DFT results

At the GGA-PBEsol level, Pb4GeCSn2 (space group P-4m2, No. 115) ((3+3) SL) shows a density of 7.707 g/cm3, an average nearest-neighbor distance of 2.654 Å, a lattice parameter a of 4.292 Å, a lattice constant c of 40.38 Å, an average distance from Ge to its 4 nearest neighbors of 2.715 Å and an average distance from C to its 4 nearest neighbors of 2.436 Å.
At the GGA-PBE level, CuAgGe2 (space group P-3m1, No. 164) shows an enthalpy of formation of 0.1 eV/atom.
According to r2SCAN+rVV10, BiCa4Br5 (space group Cmmm, No. 65) has a mass of bromine liberated in step 1 relative to initial sample mass of 52.0 %.
At the r²SCAN level, LaTa7N2 (space group P4/mmm) shows a density of 13.41 g/cm3, a formation energy with respect to competing phases of 279 meV/atom, a cohesive energy per atom of 7.26 eV/atom and a DOS at EF of 0.75 per eV per atom.
At the r²SCAN level, scheelite-type ZrSiO4 shows a V/N of 10 Å³/atom. Experimentally, it has a volume of 10.09 Å³/atom (diffraction).
At the GGA-PBEsol level, Ba2NaO (space group Cmme, No. 67) shows a magnetic moment of 0.0 μ_B/atom.
According to r2SCAN+U, epsilon-FeO2H has a theoretical Eg (direct) of 2.26 eV.
According to GGA-PBE, Ga2FeHf3Sc3 (space group P-62m, No. 189) has a shear modulus of elasticity of 47 GPa and a Young's modulus of 119 GPa.
According to r²SCAN, Pd2TaLi (space group C2/m, No. 12) (non-spin-polarized) has a V/N of 15 Å³/atom.
According to HSE, HgNa2O2 (space group I4/mmm, No. 139) has a theoretical electronic band gap of 2.9 eV.
According to GGA-PBEsol, ordered Zr0.75Hf0.25 (space group Pm-3m, No. 221) (remark: without LO-TO splitting) has a highest-frequency Γ mode without LO–TO splitting of 180 cm^-1.
At the r²SCAN level, Rh2NbB2 (space group Imm2, No. 44) shows an enthalpy of formation of -0.6 eV/atom.
At the PBE+D4 level, Zn2CdSSe2 (space group I-4m2, No. 119) (fixed MgZn2SSe2 cell) shows an electron effective mass m* of 0.11 m0.
At the r2SCAN+D3(BJ)-ATM level, a nanosheet of NbSe2 (space group P6_3/mmc, No. 194) (1L nanosheet) shows a cleavage energy Ecl of 0.3 J/m2.
At the DFT-LDA level, BaGe2 (space group P-3m1, No. 164) shows a lowest optical phonon frequency at Γ (imaginary shown as negative) of 107.2 cm^-1.
At the r²SCAN level, WHfSi (space group I4mm) shows an enthalpy of formation of -0.2 eV/atom.